Computed values

CsInI2 [P21/m] / r2SCAN+rVV10 / volume 45.1 Å3/atom
CrCoB [Fmmm, orthorhombic] / PBEsol / volume 8.7 Å3/atom
SnPtS3Te [Pm, monoclinic] / r2SCAN+rVV10 / volume 23.3 Å3/atom
Mg2GaSbN4 [Pmc21] / BEEF-vdW / volume 13.4 Å3/atom
Ru2AgP3 [P21/m] / r2SCAN+rVV10 / volume 14.8 Å3/atom
Hf2C [P4_2/mnm, tetragonal] / PBEsol / volume 16.0 Å3/atom
Pd2Fe3Ni2 [R3m, rhombohedral] / PBEsol / volume 12.2 Å3/atom
Ni7GaB2 [I4/mmm, tetragonal] / r²SCAN / volume 10.0 Å3/atom
ordered ZnTe0.5Se0.5 [I-42d, tetragonal] / r2SCAN+rVV10 / volume 25.1 Å3/atom
Rb2LaAgI6 [P-3m1] / optB88-vdW / volume 43.2 Å3/atom
ordered In0.6Al0.4P [I-4m2, tetragonal] / PET-OMAD-S (machine-learned potential) / volume 23.3 Å3/atom
La3Au5Si2 [P-6m2, hexagonal] / r²SCAN / volume 23.2 Å3/atom
PbF2 [P4/nmm] / HISS / volume 15.6 Å3/atom [observed: PbF2 (Fm-3m): volume 17.46 Å³/atom (diffraction)]
BaV3O8 [P21/m] / r2SCAN+U / volume 13.5 Å3/atom
La14MgBi [P4/mmm] / r²SCAN / volume 35.6 Å3/atom
C12H22N4O2 [Fdd2, orthorhombic] / r2SCAN+rVV10 / volume 8.3 Å3/atom
ordered GaTe0.25Se0.5S0.25 [Pm, monoclinic] / r2SCAN+D3(BJ) / volume 25.5 Å3/atom
MgPt12In3 [P4/mmm, tetragonal] / r²SCAN / volume 15.9 Å3/atom
MnFe5CoGe [P2/m, monoclinic], 32% unlike-species pairs, P2/m ordering / SevenNet-0 (machine-learned potential) / volume 11.7 Å3/atom
La2Ni12P5 [P21/m] / r²SCAN / volume 13.1 Å3/atom
MoRh2Cu [I-4m2] / r²SCAN / volume 13.6 Å3/atom
LaCO [C2/m, monoclinic] / r²SCAN / volume 17.3 Å3/atom
SrMnSb2 [P4/nmm, tetragonal] / PET-OMat-S (machine-learned potential) / volume 27.5 Å3/atom
Au2InBi2 [P63/mmc], at 4 GPa / MS-B86bl / volume 24.7 Å3/atom
BeCu2SiTeSe3 [P1, triclinic], 50% unlike-species pairs, P1 ordering / PET-OMat-S (machine-learned potential) / volume 21.8 Å3/atom
ordered InAs0.25Sb0.75 [Fmm2, orthorhombic] / MACE-MPA-0 (machine-learned potential) / volume 34.5 Å3/atom
AlB4N3P2 [R3m, rhombohedral], -2% isotropic strain within the (0001) plane / PET-OMAD-S (machine-learned potential) / volume 8.8 Å3/atom
Nb2BP [P6_3/mmc, hexagonal] / LDA / volume 13.6 Å3/atom
Tl2HSBr [P2_1/m, monoclinic] / PBEsol / volume 25.3 Å3/atom
CsAcO2 [P6_3/mmc, hexagonal] / LDA / volume 21.4 Å3/atom
tantalum(IV) carbide [P-62m, hexagonal] / PBEsol / volume 11.9 Å3/atom [observed: TaC (Fm-3m): volume 11.04 Å³/atom (diffraction)]
Co3Ni7 [Amm2, orthorhombic] / r²SCAN / volume 10.6 Å3/atom